DFT results

indium sulfide in Cc, spin-paired calculation by r²SCAN+rVV10 → calculated band gap Eg 1.46 eV; vs lab value: In2S3 (β, I41/amd): band gap 2.0 eV (direct)
VCr2 in Fd-3m, on the lattice of NbCr2 by r2SCAN → calculated band gap Eg 0.00 eV
A15 RhCr3, ε_biax = +0.5% in the (001) plane by HISS → calculated band gap Eg 0.00 eV; vs lab value: unstrained RhCr3 (A15, Pm-3n): band gap 0 eV (a metal, no gap)
potassium silver vanadium sulfide (K2AgVS4) in Fddd by an optimally tuned hybrid with spin-orbit coupling → calculated band gap Eg 3.13 eV
HfTl2Cl4Br2 in C2/m by HSE06 → calculated band gap Eg 4.37 eV
CaPbBa2Se3S in P1 by SCAN0 → calculated band gap Eg 3.67 eV
ZnBaAs2O7 in P21/c by HSE06 → calculated band gap Eg 5.13 eV
Rb3Br2Cl in Cmcm, same cell size and shape as Cs3Br2Cl by LDA → calculated band gap Eg 3.61 eV
calcium zinc oxide (CaZn2O3) in P3m1 by GLLB-SC → calculated band gap Eg 3.12 eV
Cd14GeTe16 in P-42m by r²SCAN+rVV10 → calculated band gap Eg 1.10 eV
Ni3Sb2As2 in P21/c, (010) surface, 12.7 Å film by HISS → calculated band gap Eg 0.00 eV
strontium palladium silicide (SrPd3Si) in Imma by r2SCAN → calculated band gap Eg 0.00 eV
Be2BPN4 in Pc by HSE06 → calculated band gap Eg 6.57 eV
yttrium bismuth oxide (YBiO3) in P-3m1 by WC → calculated band gap Eg 2.06 eV; vs lab value: YBiO3 (defective fluorite-type cubic, Fm-3m): smallest direct gap 3.6 eV (film, spectroscopic ellipsometry and optical transmission)
rock salt strontium sulfide, at the r2SCAN+rVV10 geometry by G0W0 from r²SCAN → calculated band gap Eg 4.46 eV; vs lab value: band gap 4.1 eV (298 K)
bismuth indium telluride (Bi2In2Te5) in P-3m1 by HSE06 → calculated band gap Eg 0.00 eV
NiCu2SiO5 in C2/m by M06-SX → calculated band gap Eg 4.06 eV
scandium titanium oxide (ScTiO) in P4/nmm by HSE06 → calculated band gap Eg 0.00 eV
V4O3F9 in P1 by HSE06 → calculated band gap Eg 2.91 eV
C6H10F6N2Si in P2/c by HSE06 → calculated band gap Eg 5.45 eV
BiCsGeI6 in P312 by HSE06 → calculated band gap Eg 3.13 eV
Sr5RhAg intermetallic in P21/m by r2SCAN → calculated band gap Eg 0.00 eV
lithium copper fluoride (LiCuF5) in C2/c by HSE06 → calculated band gap Eg 2.27 eV
La2Y2Co intermetallic in C2/m by r2SCAN → calculated band gap Eg 0.00 eV
Ag4C4N4Te3S in Pm by M06-SX → calculated band gap Eg 2.87 eV
molybdenum oxytribromide in P21/c by HSE06 → calculated band gap Eg 1.60 eV
As2Te2S in P-1 by HSE06 → calculated band gap Eg 0.77 eV
L12 Pt3Sc in Pm-3m by MS2 → calculated band gap Eg 0.00 eV
gallium fluoride, (10-10)-oriented film, around 7 angstroms thick, outermost fluorine swapped out for bromine by HSE06 → calculated band gap Eg 5.14 eV
silver nickel cobalt oxide (AgNiCoO4) in P2/m by HSEsol → calculated band gap Eg 1.50 eV
strontium rhodium titanium oxide (Sr3RhTiO7) in I4mm by HSE06 → calculated band gap Eg 0.00 eV
geikielite (magnesium titanate) in R-3, uniaxial ε_[1-100] = -3.6%, ε⊥ = 0 by HSE06 → calculated band gap Eg 5.27 eV; vs lab value: unstrained MgTiO3 (R-3): band gap 3.7 eV (298 K)